Simulation summary

In the lab, SiC (F-43m) shows a smallest direct gap of 6.0 eV (3C, 298 K). Calculations on 3C-SiC (space group F-43m) with HSEsol yield a calculated smallest direct gap of 5.704 eV.
With PBE, we obtain for cubic Li$_{2}$MgSi (space group F$\bar{4}$3m) a crystallographic density D$_{x}$ of 1.70 g cm⁻³, an energy relative to the most stable decomposition products of 10 meV atom⁻¹ and a cohesive energy of 2.56 eV atom⁻¹.
With HSE06, we obtain for rhombohedral Mg$_{2}$NCl (space group R3m) a calculated direct gap E$_{g}$^dir of 3.20 eV.
With LDA, we obtain for hexagonal LaGeSi (space group P6$_{3}$/mmc) a density of states N(E) averaged over approximately E$_{F}$ ± 0.2 eV of 0.721 states/eV per atom.
With HSE06, we obtain for cubic TaPtAl (space group F$\bar{4}$3m) a volume per atom of 18.2 Å^3/atom.
Calculations on cubic Cs$_{2}$PtH$_{6}$ (space group Fm$\bar{3}$m) with the Bethe-Salpeter equation (on r²SCAN's bands) yield a S$_{1}$ exciton binding energy (BSE) of 1.289 eV, an energy of the first bright exciton relative to the lowest singlet exciton of 407 meV, a first bright exciton's total oscillator strength of 4.73 per nm³, a f$_{osc}$ (first bright exciton, optimal polarization) of 4.7 per nm³ and an exciton singlet–triplet splitting of 688.5 meV.
In experiments on RbBr (Fm-3m), the volume is 40.65 Å³/atom (diffraction). With LDA, we obtain for CsCl-type RbBr (space group Pm$\bar{3}$m) a volume per atom of 31.3 Å^3/atom.
Calculations on monoclinic NaCuCO$_{3}$ (space group P2$_{1}$/m) (gap: HSE06, wavelength: 589, thickness: 500) with r²SCAN with independent particles and HSE06's gap, at 589 nm yield an index of refraction at λ = 589 nm (if hν is below the direct bandgap) of 1.90 and a double refraction at 589 nm (if that is longer than the direct-gap wavelength) of 0.345.
Calculations on tetragonal Li$_{2}$NiTiO$_{4}$ (space group I4/mmm) (no spin) with r²SCAN+U yield an enthalpy of formation of -2.17 eV atom⁻¹.
With r²SCAN, we obtain for the (110) surface plane of chalcopyrite AgInTe$_{2}$ (6.8 Å film) an E$_{vac}$ − E$_{CBM}$ of 4.19 eV.
With r²SCAN, we obtain for AgPt3O6 (space group Cmmm) a crystallographic density D$_{x}$ of 11.21 g cm⁻³, a cohesive energy of 4.28 eV atom⁻¹ and an electronic density of states at the Fermi level N(E$_{F}$) of 0.238 per eV per atom.
Calculations on monoclinic Ti$_{3}$Se$_{4}$ (space group C2/m) with r²SCAN (remark: the magnetic order is undecided) yield a magnetization M of 0.00 Bohr magnetons per atom.
In experiments on TiN (Fm-3m), the bulk modulus is 318 GPa (rock-salt). Calculations on rock-salt TiN with PBE yield a compression modulus of 276 GPa.
Calculations on orthorhombic BaGdAuTe$_{3}$ (space group Cmcm) with PBE yield a crystallographic density D$_{x}$ of 7.35 g cm⁻³, an energy relative to the most stable decomposition products of -45 meV atom⁻¹ and a cohesive energy of 3.91 eV atom⁻¹.
With r²SCAN, we obtain for antiperovskite Ce3AlN (space group Pm-3m) a volume per atom of 23.7 Å^3/atom.
Calculations on cubic TiTc$_{2}$Ga (space group Fm$\bar{3}$m) with LDA yield a crystallographic density D$_{x}$ of 9.43 g cm⁻³ and an electronic density of states at the Fermi level N(E$_{F}$) of 1.05 per eV per atom.
Experiment gives unstrained ZrMo2 (Fd-3m) a volume of 17.92 Å³/atom (diffraction). Calculations on C15 ZrMo2 (space group Fd-3m) (-2.4% biaxial strain in the (001) plane) with PBE yield a volume per atom of 18.0 Å^3/atom.
With r²SCAN, we obtain for orthorhombic NaLaTi$_{2}$O$_{6}$ (space group Imm2) an enthalpy of formation of -3.31 eV atom⁻¹.
Calculations on tetragonal AgMn$_{2}$FeSe$_{4}$ (space group P$\bar{4}$2m) with r²SCAN yield an E(lowest non-FM order) − E(FM) of -386 meV per magnetic atom.
With the Bethe-Salpeter equation (on r²SCAN's bands), we obtain for orthorhombic CsBaCl$_{3}$ (space group Pnma) (gap: HSE06) a S$_{1}$ exciton binding energy (BSE) of 1.269 eV, an energy of the first bright exciton relative to the lowest singlet exciton of 227 meV, a first bright exciton's total oscillator strength of 0.39 per nm³, a f$_{osc}$ (first bright exciton, optimal polarization) of 1.2 per nm³ and an exciton singlet–triplet splitting of 83.9 meV.
With r²SCAN, we obtain for tetragonal ZrCd$_{2}$ (space group I4/mmm) a calculated energy band gap of 0.00 eV.
With r²SCAN, we obtain for trigonal Gd$_{3}$FeAl$_{5}$ (space group P$\bar{3}$m1) a calculated energy band gap of 0.00 eV.
When CsLaZnTe3 (Cmcm) is measured, the density is 5.248 g/cm³ (orthorhombic, 153 K, calculated from X-ray cell). Calculations on orthorhombic CsLaZnTe$_{3}$ (space group Cmcm) with PBEsol yield a crystallographic density D$_{x}$ of 5.30 g cm⁻³.
Calculations on rhombohedral ScSbSe$_{2}$Te (space group R3m) with PBE+D3(BJ) yield a unit-cell parameter a of 3.979 Å, a lattice parameter c of 28.59 Å, a crystallographic density D$_{x}$ of 5.745 g cm⁻³, a mean nearest-neighbour distance of 2.793 Å and an average interlayer spacing of 9.531 Å.
Calculations on orthorhombic CuTaS$_{2}$ (space group Pnma) with r²SCAN yield a shear elastic modulus of 62 GPa and an elastic modulus (E) of 156 GPa.
With PET-OMAD, anharmonic (SCPH), at 300 K (on a structure that the potential relaxed and DFT didn't), we obtain for rhombohedral ordered CsRb$_{0.5}$Na$_{1.5}$As (space group R$\bar{3}$m) (temperature: 300) a SCPH atomic volume at 300 K using a machine learning interatomic potential of 39.95 Å^3/atom.
Calculations on cubic YNi$_{4}$Cd (space group F$\bar{4}$3m) with r²SCAN yield a crystallographic density D$_{x}$ of 8.55 g cm⁻³, an energy relative to the most stable decomposition products of -34 meV atom⁻¹, a cohesive energy of 4.28 eV atom⁻¹ and an electronic density of states at the Fermi level N(E$_{F}$) of 0.49 per eV per atom.
With strained cells' stresses (r²SCAN), we obtain for trigonal KSnGeH (space group P3m1) (temperature: 300, bands: hse06, carriers: electrons, doping: 19) a P-wave modulus M as provided to AMSET of 49 GPa.
With SevenNet-0+D3(BJ) (machine-learned potential), we obtain for cubic Na$_{3}$As (space group Fm$\bar{3}$m) (-1.5% uniaxial strain along [110]) a frequency of the lowest Γ-point optical mode (negative values denote imaginary frequencies) of 88.81 cm^-1.
Calculations on tetragonal RbV$_{2}$HS$_{2}$ (space group P4/mmm) with r²SCAN yield a crystallographic density D$_{x}$ of 3.85 g cm⁻³, an energy relative to the most stable decomposition products of -75 meV atom⁻¹ and a cohesive energy of 4.16 eV atom⁻¹.
Calculations on Zn2STe (space group P3m1) (at 1 GPa) with LDA yield a calculated smallest direct gap of 0.382 eV.
Experimentally, Ba2ZnTeO6 (R-3m) has a band gap of 3.52 eV (12-layer polytype, powder, UV-visible absorption). With GW (G0W0 from r²SCAN), we obtain for Ba2ZnTeO6 (space group R-3m) a calculated energy band gap of 4.40 eV.